{"compound": "erlichmanite (OsS2)", "method": "PET-OMAD-S (machine-learned potential)", "lowest q = 0 optical phonon frequency ν_opt (minus sign if imaginary) [cm⁻¹]": 134.6, "average linear thermal expansion coefficient at 300 K [ppm/°C]": 6.264, "Grüneisen parameter at 300 K": 1.554, "heat capacity at 300 K under constant pressure [J/(mol K)]": 63.66, "standard entropy at 298.15 K [J/(mol K)]": 63.93, "experiment": "heat capacity = 14.861 cal/(mol K) (298 K), standard entropy = 13 cal/(mol K) (298 K)"}
{"compound": "trigonal CdZnS2", "space_group": "P3m1", "method": "PBEsol", "lowest q = 0 optical phonon frequency ν_opt (minus sign if imaginary) [cm⁻¹]": 54.04, "average linear thermal expansion coefficient at 300 K [ppm/°C]": 5.340, "in-plane (⊥ c) coefficient of linear thermal expansion at 300 K [ppm/°C]": 6.480, "linear thermal expansion coefficient parallel to the c axis at 300 K [ppm/°C]": 3.059, "Grüneisen parameter at 300 K": 0.617, "heat capacity at 300 K under constant pressure [J/(mol K)]": 91.84}
{"compound": "hexagonal close-packed Re", "system": "at a pressure of 8 GPa", "method": "PBEsol", "lowest q = 0 optical phonon frequency ν_opt (minus sign if imaginary) [cm⁻¹]": 100.3, "average linear thermal expansion coefficient at 300 K [ppm/°C]": 4.921, "in-plane (⊥ c) coefficient of linear thermal expansion at 300 K [ppm/°C]": 5.314, "linear thermal expansion coefficient parallel to the c axis at 300 K [ppm/°C]": 4.135, "Grüneisen parameter at 300 K": 2.269, "heat capacity at 300 K under constant pressure [J/(mol K)]": 24.68, "experiment": "Re (P63/mmc) at ambient pressure: linear thermal expansion coefficient = 6.25 10⁻⁶/K (along c, 293 to 1200 K), Grüneisen parameter = 2.44; Re (hcp (A3), P63/mmc) at ambient pressure: linear thermal expansion coefficient = 6.8 10⁻⁶/K (in the basal plane, 293 to 1273 K); Re (hcp, P63/mmc) at ambient pressure: linear thermal expansion coefficient = 6.6 10⁻⁶/K (293 to 373 K); Re (hexagonal, P63/mmc) at ambient pressure: heat capacity = 25.7 J/(mol K) (298 K)"}
{"compound": "rhombohedral Al4PSb3", "space_group": "R3m", "method": "PBEsol", "lowest q = 0 optical phonon frequency ν_opt (minus sign if imaginary) [cm⁻¹]": 41.99, "average linear thermal expansion coefficient at 300 K [ppm/°C]": 4.042, "Grüneisen parameter at 300 K": 0.515, "heat capacity at 300 K under constant pressure [J/(mol K)]": 179.60, "standard entropy at 298.15 K [J/(mol K)]": 243.36}
{"compound": "famatinite-type InGa3P4", "method": "PBEsol", "lowest q = 0 optical phonon frequency ν_opt (minus sign if imaginary) [cm⁻¹]": 85.58, "average linear thermal expansion coefficient at 300 K [ppm/°C]": 4.648, "Grüneisen parameter at 300 K": 0.645, "heat capacity at 300 K under constant pressure [J/(mol K)]": 176.88, "standard entropy at 298.15 K [J/(mol K)]": 224.00}
{"compound": "tetragonal NbP", "space_group": "I4_1md", "method": "PBEsol", "lowest q = 0 optical phonon frequency ν_opt (minus sign if imaginary) [cm⁻¹]": 187.8, "average linear thermal expansion coefficient at 300 K [ppm/°C]": 5.209, "Grüneisen parameter at 300 K": 1.384, "heat capacity at 300 K under constant pressure [J/(mol K)]": 42.76, "standard entropy at 298.15 K [J/(mol K)]": 41.80}
{"compound": "CdZnO2", "space_group": "R3m", "method": "PET-OMAD-S (machine-learned potential)", "lowest q = 0 optical phonon frequency ν_opt (minus sign if imaginary) [cm⁻¹]": 60.22, "average linear thermal expansion coefficient at 300 K [ppm/°C]": 3.448, "Grüneisen parameter at 300 K": 0.470, "heat capacity at 300 K under constant pressure [J/(mol K)]": 83.60, "standard entropy at 298.15 K [J/(mol K)]": 105.20}
{"compound": "CaWO4", "space_group": "I41/amd", "method": "PET-OMAD-S (machine-learned potential)", "lowest q = 0 optical phonon frequency ν_opt (minus sign if imaginary) [cm⁻¹]": 65.43, "average linear thermal expansion coefficient at 300 K [ppm/°C]": 8.569, "Grüneisen parameter at 300 K": 0.923, "heat capacity at 300 K under constant pressure [J/(mol K)]": 116.10, "standard entropy at 298.15 K [J/(mol K)]": 144.12, "experiment": "CaWO4 (I41/a): heat capacity = 114.1 J/(mol K) (single crystal, 298.15 K, adiabatic calorimetry), standard entropy = 126.4 J/(mol K) (298.15 K, evaluated compilation); CaWO4 (scheelite, I41/a): linear thermal expansion coefficient = 14.1 10⁻⁶/K (polycrystal, 298 to 1123 K, dilatometry); CaWO4 (tetragonal, I41/a): Grüneisen parameter = 1.177 (293 K, Hill average of measured adiabatic single-crystal elastic constants)"}
{"compound": "tetragonal SnSiO4", "space_group": "I4_1/amd", "method": "PBEsol", "lowest q = 0 optical phonon frequency ν_opt (minus sign if imaginary) [cm⁻¹]": 128.1, "average linear thermal expansion coefficient at 300 K [ppm/°C]": 4.112, "Grüneisen parameter at 300 K": 0.944, "heat capacity at 300 K under constant pressure [J/(mol K)]": 103.08, "standard entropy at 298.15 K [J/(mol K)]": 94.08}
{"compound": "C15 Laves phase BaPd2", "space_group": "Fd-3m", "method": "PET-OMAD-S (machine-learned potential)", "lowest q = 0 optical phonon frequency ν_opt (minus sign if imaginary) [cm⁻¹]": 83.44, "average linear thermal expansion coefficient at 300 K [ppm/°C]": 14.35, "Grüneisen parameter at 300 K": 1.784, "heat capacity at 300 K under constant pressure [J/(mol K)]": 74.85, "standard entropy at 298.15 K [J/(mol K)]": 132.48}
{"compound": "hexagonal Nb2SiAs", "space_group": "P6_3/mmc", "method": "PBEsol", "lowest q = 0 optical phonon frequency ν_opt (minus sign if imaginary) [cm⁻¹]": 116.1, "average linear thermal expansion coefficient at 300 K [ppm/°C]": 6.507, "Grüneisen parameter at 300 K": 1.468, "heat capacity at 300 K under constant pressure [J/(mol K)]": 90.48, "standard entropy at 298.15 K [J/(mol K)]": 109.52}
{"compound": "theta-TaN", "method": "PBEsol", "lowest q = 0 optical phonon frequency ν_opt (minus sign if imaginary) [cm⁻¹]": 532.0, "average linear thermal expansion coefficient at 300 K [ppm/°C]": 4.104, "in-plane (⊥ c) coefficient of linear thermal expansion at 300 K [ppm/°C]": 4.215, "linear thermal expansion coefficient parallel to the c axis at 300 K [ppm/°C]": 3.880, "Grüneisen parameter at 300 K": 1.546, "heat capacity at 300 K under constant pressure [J/(mol K)]": 37.38, "experiment": "TaN (hcp): linear thermal expansion coefficient = 3.6 10⁻⁶/K; TaN (phase not stated): linear thermal expansion coefficient = 3.6 10⁻⁶/K (300 to 973 K), linear thermal expansion coefficient = 3.6 10⁻⁶/K (294 to 977 K, approximate), heat capacity = 42.1 J/(mol K) (298 K)"}